Calculated properties

r²SCAN gives Zr2InMg in P4/mmm a V/N of 22 Å³ per atom.
r²SCAN gives Zr3Tc2Al in P4/mmm a CIELAB lightness L* of 79, an a* (CIELAB colour) of -1, a yellowness (b*) of -2 and a colour coordinate C* (CIELAB) of 2.
r2SCAN+U gives CeMnO(AsO4) in C2/c a magnetisation μ0M of 0.52 T.
r²SCAN predicts that SrRuAgP in P4/nmm has a N(EF) of 0.47 per eV per atom.
r²SCAN gives AgPdPt2O6 in Cmmm a magnetisation μ0M of 0.077 T and a spin polarisation P(EF) of -30 %.
r²SCAN gives Li2PtSb in F-43m a V/N of 16 Å³ per atom.
r2SCAN+rVV10 gives RaGe2Te3Se2 in Fd-3m a mass per unit volume of 5.68 g/cm^3, an E_hull (compound itself excluded from the hull) of 49 meV per atom and an atomization energy per atom of 3.50 eV/atom.
r²SCAN predicts that Fe6CoPt in P4/mmm has a magnetisation μ0M of 2.29 T and a spin polarisation P(EF) of -33 %.
HSE06 predicts that Y substituting for Hf in O62.5Al25Hf12.5 glass (remark: this method missed its lab check; a learned potential made the glass) has a SD of vertical charge transition level from E_VBM across defect sites (q: 0 → -1) of 0.31 eV.
r2SCAN+rVV10 predicts that C6H2Br2ClF in P21/c has a formation energy of -0.1 eV/atom.
PBEsol gives ZrS in P63/mmc a V/N of 17 Å³ per atom. Experiment gives ZrS (P4/nmm) a volume of 19.88 Å³/atom (diffraction).
r²SCAN predicts that Fe5Rh4Pt in P4/mmm has an incompressibility of 211 GPa.
PBEsol+DMFT gives RhNi3Cu4 in I4/mmm (P = 15 GPa) a maximum dynamically screened moment of a d shell in the paramagnetic state of 0.325 μB, a largest unscreened (instantaneous) d-shell local moment of 1.128 μB and an effective mass enhancement of 1.753.
r²SCAN predicts that Co62Si14P24 glass (at.%) (remark: a learned potential made the glass) has a mass density ρm of 7.203 g/cm^3, an average coordination number of 11.43, an average bond length of 2.467 angstrom and a ΔEf of -0.255 eV/atom.
r2SCAN with HSE06 band edges gives antisite Sn on the Zn sublattice in inverse spinel Zn2SnO4 in Imma (Wyckoff position 4c at (0.25, 0.25, 0.25), growth conditions giving the defect its lowest formation energy) (remark: further charges may be stable) an energy of formation for net charge +2 with the electron chemical potential at the VBM of -4.22 eV and an energy of formation for net charge +1 with the electron chemical potential at the VBM of -1.51 eV.
r2SCAN+rVV10 gives CsLaTiS4 in P21/m a Ti–S nearest-neighbor distance of 2.23 angstrom, a La–S nearest-neighbor distance of 2.91 angstrom and a Cs–S nearest-neighbor distance of 3.48 angstrom.
r2SCAN+rVV10 gives C10H18O6 in P21/c a mh at 7° to [100] of 1.0 mₑ, a mh* (∥ b) of 4.3 mₑ and a hole mass 7° off the ab-plane normal of 5.3 mₑ.
r2SCAN with HSE06 band edges gives F on O's site in Pb6B10O21 in P-1 (site 2i at 0.45 0.78 0.47) a zero-phonon energy for hole capture at a centre of charge 0 of 3.12 eV, a Franck-Condon shift dFC for capture of a hole by a center of charge 0 of 1.24 eV, an average phonon energy for hole capture in charge state 0 of 45 meV, a classical hole capture barrier (q = 0) of 0.72 eV, an emission peak energy for radiative hole capture in charge state 0 of 1.89 eV and an emission linewidth at room temperature for hole capture by the 0 charge state of 0.66 eV.
r²SCAN predicts that the (105) face of ordered MgSe0.8S0.2 in Immm (top layer Mg5Se4S, then Mg5Se4S) has an outward relaxation of surface Mg atoms relative to the slab center of -0.14 angstrom, an outward relaxation of surface Se atoms relative to the slab center of 0.12 angstrom and an outward relaxation of surface S atoms relative to the slab center of -0.05 angstrom.
r²SCAN predicts that BaCoRuAs2 in I-4m2 (remark: metallic, and in good metals electrons carry most of the heat) has an electronic heat conductivity λe at room temperature by the Wiedemann–Franz–Lorenz law of 20 W/mK, a B/G ratio of 1.81, a longitudinal elastic wave velocity (vl) of 4.55 km s⁻¹, a transverse acoustic velocity of 2.57 km s⁻¹, a mean acoustic wave velocity of 2.85 km s⁻¹, a θD of 310 K and a glass limit of κ_lat of 0.72 W/mK.
HSE06+SOC predicts that the Al0.5625Ga0.4375As0.625P0.375/Ge interface grown on Ge(110) has a valence band step from Ge to Al0.5625Ga0.4375As0.625P0.375 of -1.072 eV, a computed energy gap of Al0.5625Ga0.4375As0.625P0.375 of 1.973 eV and a computed energy gap of Ge of 0.716 eV.
HSE06 predicts that L21 MnCo2Sn ((111) in-plane biaxial strain of +1%) has a net magnetic moment μ of 1.6 μB/atom. In experiments on unstrained MnCo2Sn (Fm-3m), the saturation moment per atom is 1.27 μB (saturation magnetisation).
r2SCAN+rVV10 predicts that AgGaSe2 in P-4m2 has a mn* parallel to the (001) plane of 0.071 mₑ and a c-axis electron effective mass of 0.14 mₑ.
PBEsol predicts that the (11-20) surface of InTeS2 in R-3m (13.2 Å film) has a workfunction of 4.7 eV.